{"formula": "orthorhombic calcium beryllium manganese oxide (Ca₂BeMnO₅)", "sg": "Cmc2₁", "xc": "r²SCAN+U", "magnetic moment [Bohr magnetons per atom]": 0.3}
{"formula": "1L-MoTe₂/1L-WSi₂N₄", "xc": "r²SCAN+rVV10", "binding energy per unit area [meV/Å^2]": 18.89, "interfacial distance [angstrom]": 3.616, "interfacial dipole step ΔV [eV]": 0.151}
{"formula": "amorphous As33Sb26Se41", "xc": "r²SCAN+rVV10", "remark": "a learned potential made the glass", "density ρ [g/cm3]": 5.054, "Young's modulus [GPa]": 19.617, "average atomic coordination": 2.650, "mean bond length [angstrom]": 2.582, "formation energy [eV/atom]": -0.053}
{"formula": "BiMgO2F", "sg": "P4mm", "xc": "r²SCAN+rVV10", "nearest-neighbour Mg–F distance [angstrom]": 1.90, "nearest-neighbour Mg–O distance [angstrom]": 2.01, "nearest-neighbour Bi–O distance [angstrom]": 2.23}
{"formula": "orthorhombic palladium platinum sulfide (PdPtS₂)", "sg": "Pmmm", "case": "at 600 kelvin", "xc": "r²SCAN", "lattice thermal conductivity κL [W/mK]": 24, "isotopically pure lattice thermal conductivity [W/mK]": 25, "lattice thermal conductivity κL for 100 nm grains [W/mK]": 13, "thermal diffusivity α (lattice only) [mm²/s]": 11, "volumetric specific heat at constant volume [MJ/(m³ K)]": 2.13, "heat-capacity-weighted relative anharmonic linewidth (% of phonon frequency)": 0.68}
{"formula": "monoclinic CuO₆PdTe", "sg": "C2/c", "case": "at 600 kelvin", "xc": "r²SCAN", "median mean free path of heat carriers [nm]": 16, "κ-weighted median phonon speed [km/s]": 3.2, "median phonon lifetime (heat-carrying modes) [ps]": 5.0}
{"formula": "rhombohedral BaMnO₈Se₂", "sg": "R3̄", "case": "at 300 kelvin", "xc": "r²SCAN+U", "median mean free path of heat carriers [nm]": 8.6, "κ-weighted median phonon speed [km/s]": 2.1, "median phonon lifetime (heat-carrying modes) [ps]": 3.6}
{"formula": "orthorhombic scandium selenide (Sc₂Se₃)", "sg": "Immm", "case": "+0.5% strain applied along the [010] axis", "xc": "r²SCAN", "remark": "without LO-TO splitting", "top zone-centre optical mode [cm-1]": 281}
{"formula": "Tl2MgHfO6", "sg": "R3", "xc": "r²SCAN shifted to the HSE06 gap", "long-wavelength limit of the optical refractive index n∞": 2.23, "electronic dielectric constant": 4.95, "n(589 nm)": 2.36, "birefringence Δn at long wavelengths": 0.149, "birefringence (λ = 589 nm)": 0.175, "optical absorption edge at 1 μm⁻¹ (direct transitions only) [eV]": 2.69}
{"formula": "rhombohedral intermetallic WPd₂Au", "sg": "R3̄m", "xc": "PET-OMAD-S (machine-learned potential)", "atomic volume [Å3/atom]": 15}
{"formula": "tetragonal intermetallic Mg₂ZrIn", "sg": "P4/mmm", "xc": "r²SCAN", "mean net atomic charge of Mg from Bader analysis [e]": 1.23, "mean net atomic charge of Zr from Bader analysis [e]": -0.22, "mean net atomic charge of In from Bader analysis [e]": -2.23}
{"formula": "layered perovskite O₄RuSr₂", "xc": "r²SCAN", "atomic volume [Å3/atom]": 14, "measured": "volume = 13.60 Å³/atom (diffraction)"}
{"formula": "orthorhombic intermetallic TlPbBi", "sg": "Cmc2₁", "xc": "r²SCAN", "shear modulus G [GPa]": 8, "Young's modulus [GPa]": 21}
{"formula": "Fm3̄m BaO(100) grown on P3̄m1 Ba₃MgNb₂O₉(011̄1)", "xc": "r²SCAN+rVV10", "W_sep [J/m²]": 2.92, "shortest nearest-neighbour distance across the interface [angstrom]": 1.97, "interface dipole barrier [eV]": -2.30}
{"formula": "trigonal intermetallic U₄ReOsAl₆", "sg": "P3̄m1", "case": "+1.5% strain applied along the [0001] axis", "xc": "GGA-PBEsol", "atomic volume [Å3/atom]": 18}
{"formula": "tetragonal calcium silver silicide (CaAg₂Si₂)", "sg": "I4/mmm", "xc": "r²SCAN", "r2SCAN electron-phonon resistivity at room temperature in the lowest-resistivity direction, including any SOC correction [uOhm cm]": 6.79}